Simulation summary

r2SCAN run on tetragonal ZnIn₂S₄ (P4̄2m, No. 111) finished: calculated band gap = 1.9 eV; vs experiment: ZnIn2S4 (hexagonal, P63mc): band gap 2.5 eV (powder, 300 K, UV-Vis diffuse reflectance)
HSE06 run on orthorhombic CsNpAgS₃ (Cmcm, No. 63), (001) in-plane biaxial strain of +2.4% (remark: doubtful) finished: calculated band gap = 1.9 eV
MS-B86bl run on tetragonal Zn₂InAl₂ (I4/mmm, No. 139) finished: calculated band gap = 0.0 eV
HSE06 run on C13H8Br2ClNO (P-1) finished: calculated band gap = 2.9 eV
HSE06 run on monoclinic EuFe₂Br₈ (C2/m, No. 12) finished: calculated band gap = 1.2 eV
r2SCAN run on CaAuSn (F-43m) finished: calculated band gap = 0.0 eV
r²SCAN+U run on monoclinic RbMn₃AlO₈ (Cm, No. 8) finished: calculated band gap = 2.1 eV
HSE06 run on rhombohedral Ga₄Al₃As₃Sb₄ (R3m, No. 160), same cell size and shape as Ga₄Al₃P₃Sb₄ finished: calculated band gap = 0.4 eV
r²SCAN-L run on GaP2 (Pa-3) finished: calculated band gap = 0.0 eV
r²SCAN+rVV10 run on orthorhombic RbBa₂PaS₅ (Immm, No. 71) finished: calculated band gap = 1.8 eV
r2SCAN run on cubic NaHg (Pm3̄m, No. 221), at 4 gigapascals finished: calculated band gap = 0.0 eV
LDA run on Ti2CoAg (I4/mmm) finished: calculated band gap = 0.0 eV